First-principles data

HSE06 + SOC run on SrAl2Ge2 [P-3m1], holes finished: Seebeck coefficient (1e+18 cm⁻³ doping, 600 K) = -81 uV/K, Seebeck coefficient (1e+19 cm⁻³ doping, 600 K) = -70 uV/K, Seebeck coefficient (1e+20 cm⁻³ doping, 600 K) = 41 uV/K, Seebeck coefficient (1e+21 cm⁻³ doping, 600 K) = 54 uV/K
r2SCAN+rVV10 with HSE06 band edges run on MgCd4Se5 [I-4], In on Cd's site finished: (+1/0) defect level above the top of the valence band = 1.92 eV, donor ionization energy (+1/0) = 0.02 eV
DFT (r2SCAN) run on V2WMo3 [Cmmm] finished: interband contribution to ε2 at 0.5 eV = 68, interband contribution to ε2 at 0.75 eV = 49, interband contribution to ε2 at 1 eV = 39, interband contribution to ε2 at 1.25 eV = 38, interband contribution to ε2 at 1.5 eV = 33, interband contribution to ε2 at 2 eV = 26
DFT (r2SCAN) run on wolframite-type ScTaO4 [P2/c], +2% uniaxial strain along [100] finished: lowest zone-center optical phonon frequency (negative if imaginary) = 114.4 1/cm, average ε∞ = 4.668, static refractive index n(0) averaged over directions = 2.160
hybrid DFT (HSE06) run on Al2VO5 [Cmcm] finished: calculated energy band gap = 2.24 eV
DFT (r2SCAN) run on Y4Fe3B6 [C2/m] finished: heat of formation = -0.37 eV atom⁻¹
r2SCAN+U run on Ni-diopside (CaNiSi2O6) finished: mean atomic volume = 10.9 Å³ per atom; vs expt.: volume 10.88 Å³/atom (diffraction)
DFT (r2SCAN) run on CuAuSiTe3 [Cm] finished: total magnetic moment per atom = 0.00 Bohr magnetons per atom
PET-OMAD-S+D3(BJ) (machine-learned potential) run on SiP [R-3m], +2% biaxial strain in the (0001) plane finished: mean atomic volume = 19.3 Å³ per atom; vs expt.: unstrained SiP (Cmc21): volume 20.64 Å³/atom (293 K, diffraction)
DFT (r2SCAN) run on Ir3AuZn4 [I4/mmm] finished: density of states at the Fermi energy = 0.35 per eV per atom
r2SCAN+rVV10 run on SrY5Te6 [C2/m] finished: color coordinate L* = 46, a* = 23, CIE b* = 9, chroma in the CIE L*a*b* colour space = 25
r2SCAN+rVV10 run on MgCu2-type ScNi2 (111) grown on hexagonal BeO (11-20) finished: shortest interfacial contact distance = 2.07 Å, interface dipole = 0.50 eV
hybrid DFT (HSE06) run on CsIn3Br8 [P-3m1] finished: calculated energy band gap = 2.69 eV
PBEsol+DMFT run on Nb7Au [P4/mmm] finished: largest long-lived d-shell local moment in the paramagnetic state = 0.096 Bohr magnetons, largest equal-time local magnetic moment of any d shell = 1.750 Bohr magnetons, quasiparticle mass enhancement 1/Z = 1.110
DFT (r2SCAN) run on RbKNpF6 [P-31c] finished: mean atomic volume = 22.0 Å³ per atom
r2SCAN+rVV10 shifted to the HSE06 gap run on CsLiPb2Br6 [R3] finished: refractive index perpendicular to the c axis at 589 nm = 2.15, index of refraction for c-polarized light (589 nm) = 2.18